First-principles data

According to B1WC, AlCdPSe in R3m, rhombohedral has a theoretical smallest direct gap of 2.441 eV. According to TASK, La2TeSeH2 in P-6m2, hexagonal (cell parameters taken from Lu2TeSeH2) has a theoretical smallest direct gap of 2.330 eV. According to HSE, NbCs2O3F in I4mm, tetragonal has a theoretical smallest direct gap of 3.825 eV and a hole mass (harmonic mean over directions) of 1.584 m_e. At the revPBE0 level, CaC2-type BaO2 (under uniaxial strain of +0.75% in the [001] direction) shows a theoretical smallest direct gap of 4.702 eV. According to HSE, the (010) surface of InGa2BAs4 in Cm (5.9 Å film) has a theoretical smallest direct gap of 0.784 eV. At the vdW-DF level, Sb2S2Se in R3m, rhombohedral shows a theoretical smallest direct gap of 0.520 eV. In the lab, Sb2S2Se (alloy, Pnma) shows a band gap of 1.42 eV (film, optical transmission). According to GGA-PBEsol, ordered Hf0.5Zr0.5O2 in Cmmm, orthorhombic (under +0.75% shear between [100] and [001]) has a theoretical smallest direct gap of 3.612 eV. According to TASK, orthorhombic FeS2 (under 2 GPa) has a theoretical smallest direct gap of 1.633 eV. At the HSE level, ordered Cd0.25Zn0.5Hg0.25S in I-4, tetragonal shows a theoretical smallest direct gap of 2.077 eV and a hole mass (harmonic mean over directions) of 0.349 m_e. At the DFT-LDA level, VGaO4 in C2/m, monoclinic (cell parameters taken from AlVO4) shows a theoretical smallest direct gap of 2.388 eV. At the HSE level, Cd2Cu2Ba2Te5 in P1, triclinic shows a theoretical smallest direct gap of 1.744 eV and a hole mass (harmonic mean over directions) of 0.374 m_e. According to GW (G₀W₀@HSE06), Na4BaSb2 in R-3m has a theoretical smallest direct gap of 1.599 eV.